Calculated properties

Ti₂CS [P6₃/mmc, #194] ((0001)-plane biaxial strain: -1%) was studied in PET-OMat-S (machine-learned potential), where its volume equals 12.3 Å3/atom. As measured, unstrained Ti2CS (P63/mmc) has a volume of 12.49 Å³/atom (diffraction).
Within r2SCAN meta-GGA, Ni2AsTe2 [P63mc] is found to have a volume of 20.4 Å3/atom.
RuBaGe₄ [I4/mcm, #140] was studied in r2SCAN meta-GGA, where its volume equals 23.1 Å3/atom.
Within DFT (PBE), Ru₃TaTi₂ [P4/mmm, #123] is found to have a volume of 15.0 Å3/atom.
K2BaP6 [P6/mmm] was studied in r2SCAN+rVV10, where its volume equals 29.0 Å3/atom.
Within DFT-LDA, HfTe₂ (hafnium ditelluride) [P-3m1, #164] is found to have a volume of 28.0 Å3/atom.
AuCu₂RbTe₂ [C2/m, #12] was studied in r2SCAN+rVV10, where its volume equals 25.3 Å3/atom.
Within r2SCAN+rVV10, Nb₂Rb₂OSe₅ [P2₁, #4] is found to have a volume of 29.4 Å3/atom.
alpha-Zr [P63/mmc] (at 2 GPa) was studied in optB86b-vdW, where its volume equals 22.4 Å3/atom. Experimentally, Zr (P63/mmc) at ambient pressure has a volume of 23.28 Å³/atom (diffraction).
BiSn₃Ni₃ [Cm, #8] was studied in SevenNet-0 (machine-learned potential), where its volume equals 19.0 Å3/atom.
Within r2SCAN meta-GGA, Bi₄Cd₂Ba₂Na [C2/m, #12] (spin polarisation off) is found to have a volume of 34.8 Å3/atom.
Within r2SCAN meta-GGA, TiRuCN [P3m1] is found to have a volume of 12.1 Å3/atom.
Within r2SCAN+rVV10, RhHf₂ [I4/mcm, #140] is found to have a volume of 19.2 Å3/atom.
Within r2SCAN meta-GGA, Al₃ZrScLi [R-3m, #166] is found to have a volume of 17.9 Å3/atom.
Within PET-OMat-S (machine-learned potential), wurtzite boron phosphide (+1% [0001] uniaxial strain) is found to have a volume of 11.9 Å3/atom. Experimentally, unstrained BP (F-43m) has a volume of 11.68 Å³/atom (diffraction).
MoH₂ (molybdenum dihydride) [Fm-3m, #225] was studied in r2SCAN meta-GGA, where its volume equals 7.1 Å3/atom.
Within PET-OMat-S (machine-learned potential), Be₂C (beryllium carbide) [Fm-3m, #225] is found to have a volume of 6.8 Å3/atom. As measured, it has a volume of 6.77 Å³/atom (diffraction).
Within PBE+D3(BJ), KNa3H4 [Pm-3m] is found to have a volume of 15.8 Å3/atom.
ordered Mg₀.₂Zn₀.₈O [C2/m, #12] was studied in r2SCAN meta-GGA, where its volume equals 9.6 Å3/atom.
B2 cobalt aluminide was studied in r2SCAN meta-GGA, where its volume equals 11.4 Å3/atom.
Within rigid-ion Morse (force field), zinc aluminate spinel [Fd-3m, #227] (6 GPa) is found to have a volume of 9.1 Å3/atom. Measurements on ZnAl2O4 (Fd-3m) at ambient pressure find a volume of 9.44 Å³/atom (diffraction).
Within r2SCAN meta-GGA, Bi₂K [Fd-3m, #227] is found to have a volume of 36.0 Å3/atom.
Within r2SCAN+rVV10, Rb3AuPb2Sn2 [Pmmn] is found to have a volume of 39.0 Å3/atom.
Within DFT (PBE), Ni₄MgNd [F-43m, #216] is found to have a volume of 14.9 Å3/atom.